Calculated properties

Calculations on Zn(0001) on NbC(001) (rock salt structure) with r2SCAN+rVV10 yield an ideal work of separation (W_sep) of 1.33 J/m^2, a work of adhesion W_ad (at most 2γ_metal) of 1.15 J/m^2, an equilibrium contact angle of 0 deg and an interfacial spacing d of 2.57 Å. Calculations on a sheet of Pb2CdI6 [P-31m] (1 layer) with TASK yield a surface electron affinity (EA) of 3.07 eV. With r²SCAN, we obtain for Mg4AgAu2 [R-3m, #166] a hyperbolic window width of 0.00 eV and an interband ε_2 averaged over 800–2500 nm of 47. With r²SCAN, we obtain for the (211) surface plane of Y2Ru [I4/mcm, #140] a r2SCAN molecular adsorption energy of CH4 of -0.15 eV. With r2SCAN+rVV10, we obtain for C12H19NOZn [P-1] a stiffness matrix element C24 of 0.3 GPa, a stiffness matrix element C25 of 0.6 GPa, a stiffness matrix element C26 of -1.1 GPa, a stiffness matrix element C34 of 2.1 GPa, a stiffness matrix element C35 of 0.1 GPa and a stiffness matrix element C36 of 0.5 GPa. Calculations on GdPaO4 [R-3m, #166] with r²SCAN yield an enthalpy of formation of -3.97 eV/atom. Calculations on SrRuO3 (010) [Pnma] on a CoSi2 (110) [Fm-3m] substrate with r2SCAN+rVV10 yield a separation work of 3.27 J/m^2, a minimum interfacial distance of 1.68 Å and a Φ(SrRuO3) − Φ(CoSi2) of -0.254 eV. Calculations on Au3TaS4 [P-43m] with LDA yield a lowest q = 0 optical phonon frequency ν_opt (minus sign if imaginary) of 32.23 cm⁻¹. With GGA-PBEsol, we obtain for TiPdZnIn [F-43m, #216] a DOS within ~0.2 eV of E_F of 0.540 states/eV per atom, an average v_F of 3.823 10⁵ m/s, a modulus of rigidity (Hill average) of 28.05 GPa, a Hill Young's modulus E_H of 78.67 GPa, a C11 of 140.7 GPa and a C12 of 131.1 GPa. Calculations on YAl4 [Imma, #74] with r²SCAN yield an imaginary dielectric function ε_2 (interband only) at 3 eV of 20 and an imaginary dielectric function ε_2 (interband only) at 5 eV of 6.3. Calculations on KFeO2 [Fdd2, #43] with r²SCAN yield a calculated minimum direct band gap of 2.18 eV. Calculations on La2ZnTi2O8 [P-4m2] with HSE yield a calculated minimum direct band gap of 4.15 eV and a calculated band gap including spin-orbit coupling of 3.94 eV. With PET-OMAD-S (machine-learned potential), we obtain for ScPt2Zn [P4/mmm, #123] a lowest q = 0 optical phonon frequency ν_opt (minus sign if imaginary) of 95.58 cm⁻¹. Calculations on VO2 [P-1, #2] with HSE yield a largest magnitude of the magnetisation integrated over one V-centred atomic sphere of 0.79 μB. Calculations on the inner-shell 3d5/2 electrons of Sr atoms in Sr2Ge3O8 [C2/m, #12] with HSE yield a binding energy relative to the valence band maximum of 129.07 eV. With r²SCAN, we obtain for PaUAs4 [P4mm, #99] a ⟨q_Bader⟩(Pa) of 1.83 e, a ⟨q_Bader⟩(U) of 1.70 e and a ⟨q_Bader⟩(As) of -0.88 e. With r²SCAN, we obtain for SrIrPdGaSn [P4/nmm, #129] a Sr 4d partial density of states at the Fermi level per eV per Sr atom of 0.39, an Ir 5d partial density of states at the Fermi level per eV per Ir atom of 0.55, a Pd 4d partial density of states at the Fermi level per eV per Pd atom of 0.28, a Ga 4s partial density of states at the Fermi level per eV per Ga atom of 0.072, a Ga 4p partial density of states at the Fermi level per eV per Ga atom of 0.46 and a Sn 5s partial density of states at the Fermi level per eV per Sn atom of 0.045. With r2SCAN+U, we obtain for the (10-14) surface of FeIn(BO3)2 [R-3] (ending in O over O and FeInB2O2) an outward shift δz of outer O atoms with respect to mid-slab of -0.02 Å. With r2SCAN+rVV10 with HSE06 band edges, we obtain for SrTiO3 (100) [Pm-3m] with an AlInP2 (001) [P-4m2] [zincblende (100)] overlayer, coincidence cell 3 a valence band step from SrTiO3 to AlInP2 of 1.90 eV and a conduction band step from SrTiO3 to AlInP2 of 0.753 eV. Calculations on AuScOSe [P222_1, #17] with r2SCAN shifted to the HSE06 gap yield a static refractive index n(0) of 2.65, a high-frequency relative permittivity of 7.01, a refractive index at a wavelength of 589 nm of 2.93, a long-wavelength birefringence of 0.017, a double refraction for 589 nm light of 0.141 and a direct absorption edge (α = 1 μm⁻¹) of 2.43 eV. Calculations on Pb5SnS5Se [P3m1, #156] (+3.6% biaxial strain in the (0001) plane) with PET-MAD-S 1.6 (machine-learned potential) yield a lowest q = 0 optical phonon frequency ν_opt (minus sign if imaginary) of -48.11 cm⁻¹. With HSE, we obtain for a Nb_Sr center (10-fold site) in palmierite-type Sr3V2O8 (1 in 6) a lattice parameter a of 5.636 Å, a c-axis lattice parameter of 19.50 Å, an average of the 10 shortest interatomic distances from the doping site of 2.681 Å and a relative change in volume per atom of -2.563 %. With HSE, we obtain for C14H17IO3 [P-1, #2] a calculated E_gap of 4.88 eV. With HSE12, we obtain for MgAuZn2 [I4/mmm, #139] a calculated E_gap of 0.00 eV. Calculations on the (100) surface plane of HfFeAl [Amm2, #38] with r²SCAN yield a r²SCAN adsorption energy of H of -0.77 eV, a r²SCAN adsorption energy of N of -1.97 eV and a difference in adsorption energies (H minus N) at the r²SCAN level of 1.196 eV. With r2SCAN0, we obtain for K2WO4 [C2/m, #12] a V/N of 18.1 Å³ per atom. In experiments on it, the volume is 18.36 Å³/atom (diffraction). Calculations on the 99Ru Mössbauer spectrum of MnP-type RuAs with r²SCAN yield a Ru isomer shift relative to Ru metal of -0.66 mm/s, a Ru Mössbauer quadrupole coupling constant e²qQ of 0.51 mm/s, a main component V_zz of the EFG tensor at Ru of 6.59 ×10²¹ V/m² and an asymmetry parameter of the electric field gradient at Ru of 0.69. Calculations on a Ni_As center in SbAs3Se6 [P2_1/m, #11] (site 2e at 0.59 0.25 0.63) with r2SCAN+rVV10 with HSE06 band edges yield an E_ZPL (hole capture, initial charge -3) of 0.65 eV, a reorganisation energy λ for hole capture by a centre of charge -3 of 0.33 eV, an average phonon energy for hole capture in charge state -3 of 15 meV, a lower bound to the Huang-Rhys S factor for hole capture at a centre in charge state -3 of 21.5, a classical barrier ΔE_b for non-radiative hole capture in the -3 charge state of 0.07 eV and a PL band maximum ħω_max for radiative capture of a VBM hole in charge state -3 of 0.31 eV. Calculations on Rb3Dy2HoS6 [C2/m, #12] with r2SCAN+rVV10 yield a valence-band separation E_v1 − E_v2 of 0.00 eV. Calculations on LaScNpO6 [P-31c, #163] with r²SCAN yield a calculated minimum direct band gap of 2.15 eV and a calculated band gap including spin-orbit coupling of 1.83 eV. With HSE, we obtain for Ba4Mg4AsP3O2 [Amm2, #38] (-4.5% biaxial strain in the (010) plane, other dimensions held) an avg. NN distance r_NN of 2.479 Å, a shortest bond length from O to its first coordination sphere of 2.126 Å and a first-shell O bond distance (max.) of 2.126 Å. Calculations on holes in La2BiInO7 [Imma] with r2SCAN + spin-orbit coupling yield a maximum power factor per unit relaxation time (PF/τ) at 300 K of 6.0 ×10¹⁰ W/(m K² s), a maximum power factor per unit relaxation time (PF/τ) at 600 K of 13 ×10¹⁰ W/(m K² s) and a maximum power factor per unit relaxation time (PF/τ) at 900 K of 16 ×10¹⁰ W/(m K² s).